Simulation summary

formula  space group  case  experiment  theory  result
Nb<sub>3</sub>GeC  Cmcm, #63  -  -  r2SCAN  mass density 8.18 g/cm³; energy relative to competing phases -16 meV/atom; E<sub>coh</sub> per atom 6.79 eV/atom; density of states at the Fermi level 0.45 per eV per atom
magnesium sulphide  P3m1, #156  -  MgS (rock salt, Fm-3m): static permittivity = 11  r2SCAN  low-frequency dielectric constant 6.3
Ti<sub>3</sub>Fe<sub>5</sub>O<sub>12</sub>  P1, #1  -  -  r2SCAN+U  formation enthalpy -2.34 eV/atom
Mn<sub>3</sub>Rb<sub>2</sub>Se<sub>4</sub>  C222, #21  -  -  r2SCAN  formation enthalpy -1.20 eV/atom
KNa2Sb  Fm-3m  -  band gap = 1.0 eV (cubic, AlCu2Mn type, p-type)  PBE0@PBE  calculated lowest direct bandgap 2.025 eV
MgSrSb<sub>2</sub>  P4/nmm, #129  -  -  r2SCAN  mass density 4.89 g/cm³; energy relative to competing phases 31 meV/atom; E<sub>coh</sub> per atom 3.01 eV/atom; density of states at the Fermi level 0.19 per eV per atom
FeAgF<sub>5</sub>  P-1, #2  -  -  r2SCAN  mass density 4.58 g/cm³; energy relative to competing phases 49 meV/atom; E<sub>coh</sub> per atom 3.72 eV/atom
Ag<sub>2</sub>YB<sub>2</sub>C  I4/mmm, #139  -  -  PBEsol  elastic stiffness constant C<sub>33</sub> 268.0 GPa; elastic stiffness constant C<sub>44</sub> 34.92 GPa; unscreened plasma energy averaged over polarisation directions 4.958 eV; free-carrier plasma energy in the ab plane 5.084 eV; c-axis unscreened plasma energy 4.695 eV; mean ρ<sub>0</sub> × λ over crystal directions 14.57 10⁻¹⁶ Ω m²
BN  F-43m  -3% biaxial strain in the (001) plane  -  PBEsol  lowest optical phonon frequency at Γ (imaginary shown as negative) 1093 cm^-1
half-Heusler NiScSb  -  -  band gap = 0.38 eV (Arrhenius fit of resistivity)  GW (G0W0@PBEsol)  calculated VBM–CBM gap 0.62 eV
MnYCaGe<sub>2</sub>  Cmcm, #63  -  -  r2SCAN  mass density 5.00 g/cm³; E<sub>coh</sub> per atom 4.15 eV/atom; density of states at the Fermi level 0.30 per eV per atom
Fe<sub>5</sub>Na<sub>3</sub>O<sub>8</sub>  P-4, #81  -  -  r2SCAN+rVV10  max. atomic moment 3.52 Bohr magnetons; saturation magnetisation μ_0M_s 0.17 T; energy of the lowest non-ferromagnetic order relative to the ferromagnetic state -292 meV per magnetic atom